First-principles data

formula	symmetry	case	theory	remark	result	measured
AgAuS	P21/m	-	r²SCAN+rVV10	-	density ρ 8.52 g cm⁻³; atomization energy per atom 3.40 eV per atom	AgAuS (petrovskaite): density 9.44 g/cm³ (X-ray density)
SnSi7	P-4m2	-	PBEsol	-	lowest zone-centre optic mode frequency (negative when imaginary) 74.82 cm⁻¹; κl,avg (300 K) 33.80 W/m·K; lattice thermal conductivity perpendicular to the c axis at 300 K 42.25 W/m·K; lattice thermal conductivity in the c direction at 300 K 16.91 W/m·K; κl,avg (300 K, no isotope scattering) 36.36 W/m·K	-
MnRuAs	P-62m	-	PBE	-	magnetic moment per atom 1.33 μ_B/atom	saturation moment per atom 1.32 μB (powder, saturation magnetization)
RbTlCl₂	Amm2	-	r2SCAN	-	volume per atom 32.1 A^3/atom	-
ordered GeS₁.₅Se₀.₅	P3m1	constrained to the Sn₂S₃Se lattice	HSEsol	doubtful: the step to a band edge, which was taken from another method's bands, may not hold here	calculated minimum direct band gap 0.853 eV	-
Mg2Cu2ZnSi	Cmcm	compare: mixture	RPBE	-	volume calculated with the RPBE functional 15.48 A^3/atom; RPBE enthalpy of formation ΔHf at 0 K -0.171 eV per atom	-
Re₂SbO₆	C2/c	-	r2SCAN	-	magnetic moment per atom 0.00 μ_B/atom	-
LuVO3	Pnma	-	PBE	-	largest site-resolved magnetic moment 1.47 Bohr magnetons; spontaneous magnetization 0.42 T; spin polarization ratio at the Fermi energy (absolute value) 100 %; magnetic energy difference ΔE = E_other − EFM (lowest-energy other order) 11 meV per magnetic atom	ordered moment 1.2 μB (single crystal, for V, single-crystal neutron diffraction and spherical neutron polarimetry)
aluminum niobate	P2₁	-	PBEsol	-	Debye characteristic temperature from elastic data 713.0 K	-
SrHg2IF	P4/nmm	-	r²SCAN+rVV10	-	formation energy -1.86 eV per atom	-
ordered BaTe₀.₂₅Se₀.₇₅	Pm-3m	-	PBEsol	-	εs 15.0	-
B2 ZrOs	-	-	r2SCAN	-	volume per atom 17.5 A^3/atom	volume 17.37 Å³/atom (diffraction)
Sc2InN3	P-3m1	-	PBEsol	-	electron effective mass 0.52 m₀	-
wurtzite lithium chloride	-	(0001) plane strained biaxially by -2.4%	PBE	without LO-TO splitting	top zone-centre optical mode 379 cm⁻¹	LiCl (Fm-3m): highest zone-centre phonon 201 cm⁻¹ (film, far-infrared transmission)
BaCoIO₆	C2/m	-	r²SCAN+U	-	magnetic moment per atom 0.00 μ_B/atom	-
YTeCl	Pmmn	-	r²SCAN+rVV10	-	magnetic moment per atom 0.00 μ_B/atom	-
Mg₃TeSe₂	R3m	-	HSEsol	-	magnetic moment per atom 0.00 μ_B/atom	-
Na₄PuO₅	I4/m	-	r2SCAN	-	density ρ 5.39 g cm⁻³; energy above the lowest-energy combination of other phases -1 meV/atom; atomization energy per atom 4.44 eV per atom	-
WTc₂Ga	Fm-3m	-	r²SCAN+rVV10	-	formation energy -0.18 eV per atom	-
SrSbH	P2₁/m	-	r2SCAN	-	density ρ 4.48 g cm⁻³; energy above the lowest-energy combination of other phases 102 meV/atom; atomization energy per atom 2.90 eV per atom; DOS(EF) 0.13 per eV per atom	-
Li₃SrGeN₂	P2₁/m	-	r²SCAN+rVV10	-	density ρ 3.83 g cm⁻³; atomization energy per atom 3.54 eV per atom; DOS(EF) 0.07 per eV per atom	-
lucabindiite (KAs₄O₆Cl)	-	-	PBEsol	-	lowest zone-centre optic mode frequency (negative when imaginary) 11.55 cm⁻¹	-
NaPtSi	Pnma	-	r²SCAN+rVV10	-	integrated solar absorptance A_sol of an optically flat surface 39 %; plasmonic figure of merit −ε′/ε″ at 633 nm 0.30; power reflection coefficient at 633 nm 57 %; visible light transmittance of a film 10 nm thick 28 %; reflectance difference between polarizations at 633 nm 4 points	-
LaCuAs	P3	no spin	r2SCAN	-	density ρ 6.40 g cm⁻³; atomization energy per atom 4.66 eV per atom; DOS(EF) 0.245 per eV per atom	-